formula, space group, system, method, remark, result, observed
C₁₀H₄N₂S₂, "P1̄, No. 2", -, r2SCAN+rVV10, -, energy above hull 333 meV/atom; cohesive energy 5.47 eV/atom; density 1.64 g/cm³, -
AgAlTeS, I212121, electrons, HSE06 with spin–orbit coupling, -, Seebeck coefficient at 900 K (doping 1e+18 per cm³) -450 μV/K; Seebeck coefficient at 900 K (doping 1e+19 per cm³) -257 μV/K; Seebeck coefficient at 900 K (doping 1e+20 per cm³) -100 μV/K, -
Sm2Ti2O5S2, I4/mmm, -, r2SCAN, -, nearest neighbours (Ti–O) 1.80 Å; nearest neighbours (Sm–O) 2.48 Å; nearest neighbours (Sm–S) 2.84 Å, -
4H-silicon carbide, "P6₃mc, No. 186", complex of a Si-on-C antisite defect and the O interstitial, HSE06, the host may rearrange around Si_C–O_i(+4); Si_C–O_i(+4) may not be converged, binding energy (positive if they attract) (Si_C(+1) + O_i(+1) + 2 h⁺ → Si_C–O_i(+4)) 3.22 eV, -
ScSbO₃, "C2/c, No. 15", -, HSE06, -, theoretical least direct gap 4.19 eV; theoretical band gap with spin-orbit coupling 4.10 eV; theoretical least direct gap with spin-orbit coupling 4.17 eV, -
cadmium orthogermanate (Cd₂GeO₄), "Fddd, No. 70", -, r2SCAN, -, energy above hull 7 meV/atom; cohesive energy 4.04 eV/atom; density 6.46 g/cm³, "Cd2GeO4 (olivine, Pnma): density = 6.4 g/cm³ (direct density measurement)"
Cu2P4S11, C2, -, r2SCAN, -, volume 21.2 Å³ per atom, -
Y₈GeAs₃Te₃, "R3̄m, No. 166", -, r2SCAN+rVV10, -, nearest neighbours (Y–As) 2.84 Å; nearest neighbours (Y–Ge) 2.87 Å; nearest neighbours (Y–Te) 3.08 Å, -
Sc₂GaB₂, "Cmmm, No. 65", -, r2SCAN, -, bulk modulus 128 GPa, -
Na₂TlBiBr₆, "R3, No. 146", -, vdW-DF-C09, -, hole mass (harmonic mean over directions) 1.038 m_e, -
Zn₃Al, "C2/m, No. 12", -, r2SCAN, -, theoretical band gap 0.00 eV, -
CaSnF₆, "Fm3̄m, No. 225", "F vacancy defect, growth conditions most conducive to defect formation", r2SCAN with HSE06 band edges, -, formation energy with Fermi level in mid gap 0.80 eV, -
K-dawsonite (potassium aluminum carbonate hydroxide), -, mobile holes (h⁺), r2SCAN with spin–orbit coupling, -, highest power factor over relaxation time (300 K) 6.9 ×10¹⁰ W/(m K² s); highest power factor over relaxation time (600 K) 9.8 ×10¹⁰ W/(m K² s); highest power factor over relaxation time (900 K) 9.1 ×10¹⁰ W/(m K² s), -
Bi-doped type-A CoSi₂/Si(111) interface (Bi on Si site), -, impurity sheet density 1.95×10¹⁴ cm⁻², r2SCAN, an idealized interface; this method failed its lab check, electron barrier 0.12 eV; hole barrier 0.65 eV, -
MnSc₃O₇, "P2₁, No. 4", -, r2SCAN+U shifted to the HSE06 gap, -, theoretical onset above band gap 0.07 eV; onset of direct absorption at 10 per μm 1.90 eV; direct absorption at 589 nm 16 per μm; efficiency of an ideal solar cell 0.5 μm thick by direct absorption 25.9 %, -
MnPt₁₂Cu₃, "P4/mmm, No. 123", -, r2SCAN, -, states at the Fermi level 0.78 per eV per atom, -
V₂Rh₃Ir₃, "P6̄m2, No. 187", -, AM05, -, density of states within about 0.2 eV of the Fermi level 0.503 states/eV per atom, -
K3CeP2S8, P21/c, -, r2SCAN+rVV10, -, energy above hull 0.0 meV/atom; cohesive energy 4.03 eV/atom; density 2.65 g/cm³, -
BaLa₂H₈, "Immm, No. 71", -, r2SCAN shifted to the HSE06 gap, -, refractive index at long wavelengths 2.38; electronic permittivity 5.66; refractive index at 589 nm 2.59; birefringence at long wavelengths 0.083; birefringence at 589 nm 0.154; onset of direct absorption at 1 per μm 2.94 eV, -
RaGdF₅, "C2/c, No. 15", -, r2SCAN, -, mean Bader charge (Ra) 1.78 e; mean Bader charge (Gd) 2.35 e; mean Bader charge (F) -0.83 e, -
NbPd₁₂Cu₆, "R3̄, No. 148", -, r2SCAN, -, quadrupole coupling size (Cu) 4.25 MHz; highest NQR line (Cu) 2.26 MHz, -
K3LuH2F4, C2/m, -, PBEsol, -, elastic Debye temperature 243.4 K, -
Sr₂ScZrO₆, "P2₁/c, No. 14", -, r2SCAN, -, log moment slope with log volume 0.36; hydrostatic bulk modulus 140 GPa, -
strontium zirconate (SrZrO₃), "R3̄c, No. 167", -, HSE06, -, volume 13.8 Å³ per atom, SrZrO3 (Pnma): volume = 13.79 Å³/atom (diffraction)
monolayer MoSe2 on W(100), -, -, r2SCAN+rVV10, the sheet didn't stay whole, unrelaxed work of separation 2.42 J/m²; spacing 2.25 Å; work function of the contact 4.21 eV; change of vacuum level on adding the sheet 0.314 eV, -
ScAg₃As₂O₈, "C2/m, No. 12", at a pressure of 8 GPa, PBEsol, -, lowest optical phonon at the zone centre (negative if imaginary) -62.18 cm⁻¹, -
K₃MnH₅, "I4/mcm, No. 140", -, r2SCAN shifted to the HSE06 gap, -, onset of direct absorption at 1 per μm 4.17 eV; theoretical onset above band gap 0.01 eV; onset of direct absorption at 10 per μm 4.28 eV; direct absorption at 589 nm 0.00 per μm; efficiency of an ideal solar cell 0.5 μm thick by direct absorption 0.0 %, -
ZrNi6Al, P4/mmm, at 4 GPa, HSE06, -, lowest optical phonon at the zone centre (negative if imaginary) 145.5 cm⁻¹, -
CrOF, Cmcm, -, r2SCAN+U+rVV10, -, energy above hull 72 meV/atom; density 3.83 g/cm³, -
Na₄PuO₄(OH)₃·2H₂O, "P1̄, No. 2", -, r2SCAN, -, elastic constant (C45) 0.4 GPa; elastic constant (C46) 0.2 GPa; elastic constant (C56) -3.4 GPa, -
Pt₄Cu₂In₂B, "I4/mmm, No. 139", -, r2SCAN, -, unscreened plasma energy of free electrons 5.53 eV; least unscreened plasma energy over polarisations 4.92 eV; lowest plasmon 13.92 eV; sunlight absorbed by an opaque piece 40 %; daylight through a 10 nm film 26 %; width of hyperbolic range 0.00 eV, -
Ta₂NiSi₂, "Immm, No. 71", -, optPBE-vdW, -, energy of formation -0.56 eV per atom, -